Computed values

Y₂RuInC (P4/mmm, No. 123) was studied in r2SCAN, where its V_zz(In) equals -6.95 ×10²¹ V/m², its (V_xx − V_yy)/V_zz at the In site equals 0.00, its In quadrupolar coupling constant C_Q (absolute value) equals 130 MHz, its position of the highest-frequency peak in the indium NQR spectrum equals 21.6 MHz, its V_zz(C) equals -3.26 ×10²¹ V/m² and its (V_xx − V_yy)/V_zz at the C site equals 0.00.

Within r²SCAN + spin-orbit coupling, holes in Ba₂ZnZrS₅ (Cmc2₁, No. 36) (remark: The undoped crystal's own electrons and holes change the coefficient by 10 μV/K or more up to 10¹⁸ per cm³ at 900 K, and the second set's often at heavier doping and lower temperature too. Those values hang on the gap, and on giving electrons and holes the same relaxation time. r2SCAN usually makes a gap too narrow. HSE06 gives these bands a gap of 1.78 eV) is found to have a Seebeck coefficient at 900 K and a carrier concentration of 1e+18 cm⁻³ of 675 uV/K, a Seebeck coefficient at 900 K and a carrier concentration of 1e+19 cm⁻³ of 541 uV/K, a Seebeck coefficient at 900 K and a carrier concentration of 1e+20 cm⁻³ of 345 uV/K and a Seebeck coefficient at 900 K and a carrier concentration of 1e+21 cm⁻³ of 165 uV/K.

As measured, unstrained TaCo3 (Pm-3m) has a volume of 12.36 Å³/atom (diffraction). Within r2SCAN, gamma′-TaCo₃ ((111) in-plane biaxial strain of +0.8%) is found to have an average volume per atom of 12 Å3/atom.

Within r2SCAN, CdGeMoO₆ (P3, No. 143) is found to have a crystallographic density D_x of 5.89 g/cm3 and a cohesive energy of 4.85 eV per atom.

Within PET-OMAD-S (machine-learned potential), ScHfP₂ (P4/mmm, No. 123) is found to have a bulk modulus B of 129 GPa.

Within HSE06, Na₂LiAuSe₂ (Ibam, No. 72) is found to have a calculated electronic band gap of 3.0 eV.

Within r²SCAN+rVV10, NaBiTeS (R3m, No. 160) is found to have a crystallographic density D_x of 5.87 g/cm3, a signed distance to the hull of all other phases (positive above) of 20 meV atom⁻¹ and a cohesive energy of 3.06 eV per atom.

Within r2SCAN, hexagonal Laves phase FeBe₂ is found to have a mean Bader effective charge Q_B of Fe of -0.56 e and a mean Bader effective charge Q_B of Be of 1.28 e.

Within r2SCAN, SrTi(BO3)2 (R-3) (remark: without LO-TO splitting) is found to have an ω_max(Γ) of 1230 cm^-1.

Within r2SCAN, La₂CoPdGe₂N₂ (P-4m2, No. 115) is found to have a calculated electronic band gap of 0.0 eV.

WMoSe₄ (P-6m2, No. 187) (600 K) was studied in r²SCAN+rVV10, where its median group velocity of heat-carrying phonons along the direction of highest thermal conductivity equals 2.4 km/s and its median relaxation time τ of the heat carriers in the direction of maximum thermal conductivity equals 20 ps.

Sr₇Ru₃O₁₃ (P4/mmm, No. 123) was studied in r²SCAN, from the Fermi surface, where its average plasma frequency ω_p equals 2.37 eV.

Within r2SCAN, RhPdAgIn (F-43m, No. 216) is found to have an imaginary part of the interband dielectric function at 0.5 eV of 18, an imaginary part of the interband dielectric function at 0.75 eV of 30, an imaginary part of the interband dielectric function at 1 eV of 30, an imaginary part of the interband dielectric function at 1.25 eV of 26, an imaginary part of the interband dielectric function at 1.5 eV of 20 and an imaginary part of the interband dielectric function at 2 eV of 17.

Within PET-MAD-S 1.6 (machine-learned potential), Na2SrSbH (P4/mmm) is found to have a lowest zone-center optical phonon frequency (negative if imaginary) of 74.96 cm^-1.

Within r²SCAN + spin-orbit coupling, RbGeON (Pca2₁, No. 29) is found to have a valence-band spin splitting Δ_v of 4 meV and a SOC-induced conduction-band spin splitting of 0.00 meV.

Within HSE06, Ca₂PdCl₈ (C2/m, No. 12) is found to have a calculated smallest direct gap of 2.22 eV and a bandgap calculated with spin–orbit coupling (SOC) of 2.04 eV.

C2/m Sc2Si2O7(010) on Fm-3m Mg2Sn(111) was studied in r²SCAN+rVV10 with HSE06 band edges, where its ΔE_v (film relative to the substrate) equals -5.17 eV and its ΔE_c (film relative to the substrate) equals 1.18 eV.

Within the RPA on formation and cohesion (on r²SCAN's orbitals), Cs₂Na(CO₃)F (C2, No. 5) is found to have a formation energy E_f at the RPA level of -2.11 eV per atom.

Within r2SCAN, MnPd₃Au₂ (Cmmm, No. 65) is found to have an optical dielectric constant (real part, 633 nm) of -3.2 and an imaginary part of the dielectric function at 633 nm of 19.

Within vdW-DF2, HfZrTi2Te8 (P21/m) (2 + 2 superlattice) (remark: doubtful: the k-mesh, or the interpolation on it, may be too coarse) is found to have a N(E) within ~0.4 eV of E_F of 0.471 states/eV per atom.

Within r2SCAN, type-I clathrate Si is found to have a formation energy from the elements of 0.1 eV per atom.

Within r2SCAN, TaCo₃Ga₂ (P-3m1, No. 164) is found to have an imaginary part of the interband dielectric function at 3 eV of 26 and an imaginary part of the interband dielectric function at 5 eV of 12.

The 99Ru Mössbauer spectrum of Y₅RuRh₂ (Pbam, No. 55) was studied in r2SCAN, where its Ru isomer shift relative to Ru metal equals 0.37 mm/s, its Ru quadrupole coupling constant equals -0.79 mm/s, its V_zz(Ru) equals -10.1 ×10²¹ V/m² and its (V_xx − V_yy)/V_zz at the Ru site equals 0.37.

Within r2SCAN, Na2Zn2PAs (P-6m2) (remark: doubtful) is found to have a harmonic mean of the directional hole effective masses of 0.181 m_0.